When AlCu$_2$Cl$_6$ (Ibam) is calculated with r2SCAN+rVV10, the cell volume per atom is 24.3 A^3/atom. We ran MACE-MPA-0 (machine-learned potential) on AlN (F-43m) (-1.5% uniaxial strain along [111]) and found that its cell volume per atom is 10.6 A^3/atom. In experiments on unstrained AlN (P63mc), the volume is 10.43 Å³/atom (diffraction). We ran r²SCAN on Co$_2$ScB$_2$ (I4/mmm) and found that its cell volume per atom is 10.1 A^3/atom. We ran r2SCAN+rVV10 on Te2Se (P63mc) and found that its cell volume per atom is 30.5 A^3/atom. When MgGeO3 (R32) is calculated with r2SCAN+D3(BJ)-ATM, the cell volume per atom is 9.5 A^3/atom. Experimentally, MgGeO3 (C2/c) has a volume of 10.88 Å³/atom (293 K, diffraction). When InAl4PAs4 (R3m) (+2% biaxial strain in the (0001) plane) is calculated with r²SCAN, the cell volume per atom is 24.1 A^3/atom. We ran PET-OMAD-S (machine-learned potential) on BN (F-43m) and found that its cell volume per atom is 5.9 A^3/atom. In experiments on it, the volume is 5.91 Å³/atom (diffraction). We ran r2SCAN+D3(BJ) on C$_8$H$_6$Se$_2$ (P2$_1$/c) and found that its cell volume per atom is 12.0 A^3/atom. When KBiW2O8 (C2/c) is calculated with r²SCAN, the cell volume per atom is 13.8 A^3/atom. We ran MACE-MPA-0 (machine-learned potential) on CaO (Pm-3m) (at 2 GPa) and found that its cell volume per atom is 12.5 A^3/atom. Experimentally, CaO (Fm-3m) at ambient pressure has a volume of 13.92 Å³/atom (300 K, diffraction). When Cs2InSbI6 (Fm-3m) is calculated with r²SCAN, the cell volume per atom is 47.9 A^3/atom. When Ga$_4$Rh$_5$Ni (P4/mmm) is calculated with r²SCAN, the cell volume per atom is 13.3 A^3/atom. When Al$_3$GaP$_3$As (Pm) is calculated with HSE, the cell volume per atom is 21.1 A^3/atom. When tetragonal BaO$_2$ (+0.75% uniaxial strain along [110]) is calculated with DFT-LDA, the cell volume per atom is 15.6 A^3/atom. As measured, unstrained BaO2 (I4/mmm) has a volume of 16.52 Å³/atom (diffraction). We ran GGA-PBEsol on PdCoB$_2$ (Amm2) and found that its cell volume per atom is 8.9 A^3/atom. We ran r2SCAN+rVV10 on NaPH$_2$ (C2/c) and found that its cell volume per atom is 14.6 A^3/atom.